First-principles data

Q: What does PBE0@PBE give for cubic Ba₂ClF₃ (Pn3̄m, No. 224)?
A: The computed band gap is 8.4 eV.

Q: What does DFT-LDA give for rhombohedral NiMnAl₂O₆ (R3, No. 146) (compare: mixture)?
A: The volume in LDA is 8.53 Å³ per atom, the formation energy in LDA is -2.452 eV per atom and the largest moment on an atom in LDA is 2.11 μB.

Task: estimate the r2SCAN+rVV10 result for the (0001) hexagonal BaGaSi surface (P6̄m2, No. 187).
Answer: work function 2.2 eV

Task: estimate the r2SCAN+rVV10 result for NaLi2Bi (Fm-3m).
Answer: density 4.91 g/cm³, energy above competing phases -17 meV/atom and cohesive energy 2.33 eV/atom

Task: estimate the r²SCAN result for rhombohedral SrAg₄Sb₂ (R3̄m, No. 166).
Answer: density 7.68 g/cm³, energy above competing phases 14 meV/atom, cohesive energy 2.99 eV/atom and states at Fermi level 0.12 per eV per atom

Task: estimate the r2SCAN+U+rVV10 result for orthorhombic Na₂MnI₄ (Pbam, No. 55).
Answer: density 4.30 g/cm³ and energy above competing phases 38 meV/atom

Task: estimate the linear response in PBEsol result for cubic PdTeSe (P2₁3, No. 198).
Answer: electron-phonon coupling λ 0.72

When Pd2Ga (Pnma) is measured, the formation enthalpy is -193 kJ/mol (by high-temperature direct synthesis calorimetry).
Task: estimate the r²SCAN result for orthorhombic Pd₂Ga (Pnma, No. 62).
Answer: formation energy -0.6 eV per atom

Task: estimate the HSE result for Cs2NiAs2 (P4/mmm).
Answer: computed band gap 0.0 eV

Task: estimate the Stillinger-Weber (force field) result for ZnTe (+1.6% biaxial strain in the (001) plane, other dimensions held).
Answer: energy relative to the unstrained cell 5.125 meV/atom and mean in-plane stress, positive in tension 1.789 GPa

Q: What does r²SCAN give for GdAg4In (F-43m)?
A: The volume is 20 Å³ per atom.

In the lab, Na2TiGeO5 (P4/nmm) shows a density of 3.56 g/cm³ (single crystal, X-ray density, X-ray diffraction).
Q: What does r²SCAN give for Na2TiGeO5 (P4/nmm)?
A: The density is 3.61 g/cm³, the energy above competing phases is -12 meV/atom and the cohesive energy is 5.21 eV/atom.

Q: What does r2SCAN+rVV10 give for orthorhombic NaBeF₃ (C222₁, No. 20)?
A: The static dielectric constant is 7.

Measurements on LiI (P63mc) find an optical gap of 6.12 eV (film, exciton spectrum).
Task: estimate the HSE06@PBE result for wurtzite LiI (+3% shear strain between [11-20] and [0001]).
Answer: computed smallest direct gap 5.270 eV

Q: What does r²SCAN give for W2ReB2C2 (P63mc)?
A: The formation energy is -0.2 eV per atom.

Task: estimate the r²SCAN result for tetragonal ordered Sc₀.₅Al₀.₅N (P4̄m2, No. 115).
Answer: electron effective mass 0.62 electron masses

Q: What does GGA-PBEsol give for TiMoN (I41md) (on the lattice of TiMoC) (remark: doubtful)?
A: The resistivity from phonons at 300 K (in the basal plane) is 133.3 μΩ cm, the resistivity from phonons at 300 K (along c) is 199.9 μΩ cm, the electron-phonon coupling constant λ is 1.614 and the electrons' mean free path at 300 K is 0.763 nm.

Q: What does GGA-PBEsol give for trigonal CdAg₂S₂ (P3̄m1, No. 164)?
A: The volume is 19 Å³ per atom.

Q: What does r²SCAN give for orthorhombic Ba₂SrSi₃O₉ (Cmc2₁, No. 36)?
A: The density is 4.20 g/cm³, the energy above competing phases is 42 meV/atom and the cohesive energy is 6.24 eV/atom.

Q: What does r2SCAN+rVV10 give for tetragonal In₂GaAl₅As₈ (P4̄2m, No. 111)?
A: The formation energy is -0.5 eV per atom.

Q: What does PET-OMAD-S (machine-learned potential) give for tetragonal ordered InP₀.₅As₀.₅ (I4̄2d, No. 122)?
A: The volume is 27 Å³ per atom.

Q: What does r²SCAN give for Cu2Zn2O3 (C2)?
A: The density is 5.70 g/cm³, the energy above competing phases is 178 meV/atom and the cohesive energy is 3.73 eV/atom.

Q: What does r²SCAN give for GaSiP3 (Pnma)?
A: The volume is 20 Å³ per atom.

Q: What does r²SCAN give for NbIrSn (F-43m)?
A: The density is 11.24 g/cm³, the energy above competing phases is -241 meV/atom and the cohesive energy is 6.26 eV/atom.